At the AM05 level, trigonal In3Al3P4As2 [P3m1] (+3% biaxial strain in the (0001) plane) shows a computed E_gap of 0.88 eV.
At the DFT (PBEsol) level, CuAgAl2S2Te2 [P1] (P1 order with 58% unlike pairs) shows a ΔE relative to the P1 ordered structure (67% unlike pairs) of 17.28 meV/atom.
According to hybrid DFT (HSE06), Hf2GaSb3 [P-4m2] (at 4.5 GPa) has an average volume per atom of 21.1 Å³ per atom.
At the rigid-ion Morse (force field) level, rutile SnO2 (-3% biaxial strain in the (110) plane) shows an average volume per atom of 11.4 Å³ per atom. Experimentally, unstrained SnO2 (P42/mnm) has a volume of 11.92 Å³/atom (diffraction).
According to DFT (r2SCAN), monoclinic Ag4SF3 [P2/c] has an Ag 4d electron count per atom (filled states) of 9.8, a normalized first moment of the occupied Ag 4d projected density of states about EF of -2.79 eV, a S 3p electron count per atom (filled states) of 4.7, a normalized first moment of the occupied S 3p projected density of states about EF of -3.43 eV, a F 2p electron count per atom (filled states) of 5.7 and a normalized first moment of the occupied F 2p projected density of states about EF of -4.40 eV.
At the HSE06+D3(BJ) level, triclinic C4H4TlI3N2 [P-1] (-0.75% uniaxial strain along [010]) (remark: doubtful) shows an electron band mass of 1.65 m₀.
At the hybrid DFT (HSE06) level, interstitial Ni in amorphous Nb2O5 (remark: this method failed its lab check; a learned potential made the glass) shows a std. dev. of the +3/+2 charge transition level (above VBM, over sites) of 0.21 eV and a std. dev. of the +2/+1 charge transition level (above VBM, over sites) of 0.29 eV.
According to spin-polarised G0W0@r2SCAN (with r2SCAN+U's spin-orbit coupling added), monoclinic KFeSiO4 [Cc] (start: r²SCAN) has a G0W0 quasiparticle band gap including spin-orbit coupling (r2SCAN starting point) of 5.23 eV, a CBM exchange splitting Δex (G₀W₀/r²SCAN + SOC) of 0.00 eV and an energy of the lowest unoccupied d level above the conduction band minimum (G0W0 on r2SCAN, with SOC) of 0.00 eV.
According to DFT (r2SCAN), tetragonal HfNbAl6 [P4/mmm] has a Hf 5d PDOS at EF (states/eV/Hf atom) of 0.52, a Nb 4d PDOS at EF (states/eV/Nb atom) of 0.67 and an Al 3p PDOS at EF (states/eV/Al atom) of 0.076.
According to r2SCAN+rVV10, Ca2PbF6 [P-6] has an average volume per atom of 12.9 Å³ per atom.
According to DFT (r2SCAN), monoclinic Y2Ni [C2/m] has a mean atoms-in-molecules (AIM) basin volume for Y of 22.8 Å³ and a mean atoms-in-molecules (AIM) basin volume for Ni of 28.0 Å³.
At the DFT (r2SCAN) level, orthorhombic TiV2C2 [Immm] shows a root-mean-square displacement of Ti along one axis at 298 K of 0.063 Å, a root-mean-square displacement of V along one axis at 298 K of 0.051 Å and a root-mean-square displacement of C along one axis at 298 K of 0.058 Å.